Computed values

## ScMo₅ [C2/m]
vdW-DF3-opt2 results
DOS within ~0.2 eV of E_F: 0.697 states/eV per atom

## Ge3C [R3m]
revTPSS results
DOS within ~0.2 eV of E_F: 0.158 states/eV per atom
average Fermi velocity: 4.644 10⁵ m/s

## Ir₂MnGa [P4/mmm]
LDA (VWN) results
DOS within ~0.2 eV of E_F: 0.681 states/eV per atom
average Fermi velocity: 2.789 10⁵ m/s
spin polarization near the Fermi level: 85.75 %
largest on-site spin moment: 3.488 μ_B

## Sn2Si2CGe3 [Amm2], at 6 GPa
LDA results
DOS within ~0.2 eV of E_F: 0.140 states/eV per atom

## Cd₃SnS₃Se [P4/mmm], keeping the Cd₃ZnS₃Se lattice
PBEsol results
DOS within ~0.2 eV of E_F: 0.160 states/eV per atom

## Ti5WCo4 [P4/mmm]
r²SCAN results
DOS within ~0.2 eV of E_F: 0.976 states/eV per atom

## Ag₃O₄(010) surface [P2₁/c], slab thickness = 4.6 Å
r²SCAN results
DOS within ~0.2 eV of E_F: 0.730 states/eV per atom

## MoIrGeSi [P4mm]
HSE06 results
DOS within ~0.2 eV of E_F: 0.386 states/eV per atom
average Fermi velocity: 5.919 10⁵ m/s

## BaSrGa4 [P6/mmm]
rMS-RPBEl results
DOS within ~0.2 eV of E_F: 0.482 states/eV per atom

## SmPd₃B [Pm3̄m]
r²SCAN results
DOS within ~0.2 eV of E_F: 1.977 states/eV per atom
spin polarization near the Fermi level: 63.60 %
elastic stiffness coefficient c11: 187.1 GPa
elastic stiffness coefficient c12: 117.3 GPa
elastic stiffness coefficient c44: -13.09 GPa
largest on-site spin moment: 5.281 μ_B

## RuB [P-6m2]
PBEsol results
DOS within ~0.2 eV of E_F: 0.269 states/eV per atom
average Fermi velocity: 6.753 10⁵ m/s
G_H: 194.6 GPa
Young's modulus (Voigt–Reuss–Hill average): 488.6 GPa
elastic stiffness coefficient c11: 569.5 GPa
elastic stiffness coefficient c12: 202.0 GPa

## YNiSiN [P4/nmm], keeping the LaNiSiN lattice
LDA results
DOS within ~0.2 eV of E_F: 0.422 states/eV per atom

## TiNi2Pd [P4/mmm]
mBEEF results
DOS within ~0.2 eV of E_F: 0.411 states/eV per atom
average Fermi velocity: 2.148 10⁵ m/s

## Ni3N [P6322]
LDA results
DOS within ~0.2 eV of E_F: 0.600 states/eV per atom

## LaPd₅P [P4/mmm]
LDA results
DOS within ~0.2 eV of E_F: 0.432 states/eV per atom

## face-centered cubic W
PBEsol+SOC results
DOS within ~0.2 eV of E_F: 0.991 states/eV per atom

## GeSnO [P3m1]
LDA results
DOS within ~0.2 eV of E_F: 0.516 states/eV per atom
average Fermi velocity: 6.617 10⁵ m/s

## YAg₂Ga₂ [I4/mmm]
PBEsol results
DOS within ~0.2 eV of E_F: 0.527 states/eV per atom

## PdNi4 [C2/m], (100) surface, 7.2 Å film
PBEsol results
DOS within ~0.2 eV of E_F: 1.742 states/eV per atom
spin polarization near the Fermi level: -78.70 %
largest on-site spin moment: 0.749 μ_B

## Sn₃Ge₅ [Cm], (001)-plane biaxial strain: +3%
PBEsol results
DOS within ~0.2 eV of E_F: 0.097 states/eV per atom
strain energy E_s: 14.94 meV atom⁻¹
avg. in-plane stress (+ = tension): 2.827 GPa

## Au₃In [Pmmn]
MS0 results
DOS within ~0.2 eV of E_F: 0.286 states/eV per atom

## Hf2Zr3Ga [P4/mmm]
PBEsol results
DOS within ~0.2 eV of E_F: 1.151 states/eV per atom
G_H: 41.24 GPa
Young's modulus (Voigt–Reuss–Hill average): 109.6 GPa
elastic stiffness coefficient c11: 167.4 GPa
elastic stiffness coefficient c12: 51.28 GPa
elastic stiffness coefficient c13: 96.76 GPa

## BaNa₂Mg [Fm3̄m]
vdW-DF3-opt2 results
DOS within ~0.2 eV of E_F: 0.960 states/eV per atom
average Fermi velocity: 3.508 10⁵ m/s

## Ag5Si [Amm2], +1% uniaxial strain along [100]
SOGGA results
DOS within ~0.2 eV of E_F: 0.316 states/eV per atom

## Mn₂Fe₂HfZrSi₄ [C222], strained +1.8% in shear between [010] and [001]
r²SCAN results
DOS within ~0.2 eV of E_F: 0.408 states/eV per atom
spin polarization near the Fermi level: 25.69 %
largest on-site spin moment: 2.819 μ_B
strain energy E_s: 1.384 meV atom⁻¹
σ_shear: 1.779 GPa

## Sc₃Se₂S₂ [C2/m], -2% axial strain in the [010] direction
PBEsol results
DOS within ~0.2 eV of E_F: 0.453 states/eV per atom
strain energy E_s: 2.943 meV atom⁻¹
uniaxial stress σ (positive in tension): -2.112 GPa

## Zr4TaN4 [I4/m], +1% biaxial strain in the (001) plane
vdW-DF-cx results
DOS within ~0.2 eV of E_F: 0.342 states/eV per atom

## SrPtAl [P6̄2m]
BLYP results
DOS within ~0.2 eV of E_F: 0.494 states/eV per atom

## UPdAs2 [P4/nmm]
LDA results
DOS within ~0.2 eV of E_F: 1.602 states/eV per atom
spin polarization near the Fermi level: 75.97 %
largest on-site spin moment: 1.147 μ_B
measured: ordered moment = 1.69 μB (for U, 8.7 K, neutron diffraction)

## RuPtCoAl3 [P4mm], -1.5% biaxial strain in the (001) plane
PBEsol results
DOS within ~0.2 eV of E_F: 0.361 states/eV per atom
spin polarization near the Fermi level: 5.50 %
largest on-site spin moment: 0.259 μ_B
strain energy E_s: 6.619 meV atom⁻¹
avg. in-plane stress (+ = tension): -5.391 GPa

## RuCo2Ga [Fm-3m], on the lattice of FeCo2Ga
HISS results
DOS within ~0.2 eV of E_F: 0.316 states/eV per atom
spin polarization near the Fermi level: -23.34 %
largest on-site spin moment: 2.006 μ_B

## PuBi(110) surface [Fm3̄m], slab thickness = 6.7 Å
PBEsol+SOC results
remark: not the ground state
DOS within ~0.2 eV of E_F: 3.883 states/eV per atom
largest on-site spin moment: 5.016 μ_B
maximum on-site orbital magnetic moment (absolute value): 2.926 μ_B